Simulation summary

When Cd1 Cu1 O1 S1 in P4/nmm (-0.75% biaxial strain in the (100) plane) is calculated with r²SCAN, the volume per atom is 16.1 Å³ per atom.
Measurements on La2Ti2O7 (P21) find a volume of 12.65 Å³/atom (diffraction). We ran AM05 on layered perovskite lanthanum dititanate in P21 and found that its volume per atom is 12.5 Å³ per atom.
We ran r²SCAN on As8 Hf5 Zr1 in I-4 and found that its volume per atom is 19.1 Å³ per atom.
We ran PET-OMat-S (machine-learned potential) on Heusler UNi2In and found that its volume per atom is 16.9 Å³ per atom.
When F6 Fe1 K1 in R-3m is calculated with r2SCAN+rVV10, the volume per atom is 13.3 Å³ per atom.
When Ag3 Rh2 in R-3m (at 4 GPa) is calculated with BEEF-vdW, the volume per atom is 16.1 Å³ per atom.
Experimentally, Rh1 Se1 (P63/mmc) has a volume of 15.95 Å³/atom (diffraction). When Rh1 Se1 in R3m is calculated with r²SCAN, the volume per atom is 17.9 Å³ per atom.
We ran r²SCAN on O3 Sr1 Zn2 in Immm and found that its volume per atom is 12.3 Å³ per atom.
When Ca1 Zn12 in I4/mmm is calculated with r²SCAN, the volume per atom is 15.3 Å³ per atom.
When TiV2Mn in Fm-3m is calculated with LDA, the volume per atom is 12.3 Å³ per atom.
We ran r²SCAN on Co1 Pa2 S5 Zr1 in Cmc21 and found that its volume per atom is 18.7 Å³ per atom.
We ran r²SCAN on Ag2 Ba1 In2 Sr1 in P-3m1 and found that its volume per atom is 30.6 Å³ per atom.
When Ag4 Bi2 Mg1 in P-1 is calculated with r2SCAN+rVV10, the volume per atom is 21.9 Å³ per atom.
When Ge1 Se2 Sn1 in Pmc21 is calculated with r2SCAN+rVV10, the volume per atom is 25.3 Å³ per atom.
In the lab, Co4Al13 (Pmn21) shows a volume of 14.27 Å³/atom (diffraction). We ran r²SCAN on m-Co4Al13 in C2/m and found that its volume per atom is 14.0 Å³ per atom.
When Mg3 O4 Zn1 in P3m1 (+1.5% biaxial strain in the (0001) plane) is calculated with rigid-ion Morse (force field), the volume per atom is 12.2 Å³ per atom.
When Ga1 N4 Ti6 in Cmcm is calculated with r²SCAN, the volume per atom is 11.3 Å³ per atom.
When Ag1 Cu1 F4 in C2/c is calculated with r²SCAN, the volume per atom is 12.6 Å³ per atom.
When In3 Pd4 Sb1 Sn2 in P3m1 is calculated with SevenNet-l3i5 (machine-learned potential), the volume per atom is 22.0 Å³ per atom.
We ran HSE06 on chalcopyrite magnesium germanium diarsenide (at 2 GPa) and found that its volume per atom is 24.0 Å³ per atom.
When Co1 Ga1 La5 in C2/c is calculated with r²SCAN, the volume per atom is 29.9 Å³ per atom.
We ran r²SCAN on Fe2 Pd3 Pt2 in C2/m and found that its volume per atom is 14.5 Å³ per atom.
When F16 La16 Ni7 O24 V1 in P1 is calculated with r2SCAN+U, the volume per atom is 13.6 Å³ per atom.
We ran PBEsol on Zr5Se4 in I4/m (-2% uniaxial strain along [110]) and found that its volume per atom is 21.3 Å³ per atom.
When Hf1 S8 Sc6 in Fm-3m is calculated with r²SCAN, the volume per atom is 18.6 Å³ per atom.
We ran r²SCAN on Ba3 Cu2 Ga9 in Immm and found that its volume per atom is 22.3 Å³ per atom.
We ran r²SCAN on K3In2 in P4132 and found that its volume per atom is 39.0 Å³ per atom.
Experimentally, Na3MoO4Cl (P4/nmm) has a volume of 16.66 Å³/atom (296 K, diffraction). We ran r²SCAN on Na3MoO4Cl in P4/nmm and found that its volume per atom is 16.3 Å³ per atom.
We ran r²SCAN on Ir1 La1 Sn5 in P4/mmm and found that its volume per atom is 24.9 Å³ per atom.
We ran r²SCAN on Fe2 Pt9 V1 in P4/mmm and found that its volume per atom is 14.7 Å³ per atom.
We ran r²SCAN on Ru3 Ta2 Zr1 in P4/mmm and found that its volume per atom is 16.4 Å³ per atom.
When Al1 Ga1 In2 N4 in P-42m (-2% biaxial strain in the (001) plane) is calculated with PBEsol, the volume per atom is 12.8 Å³ per atom.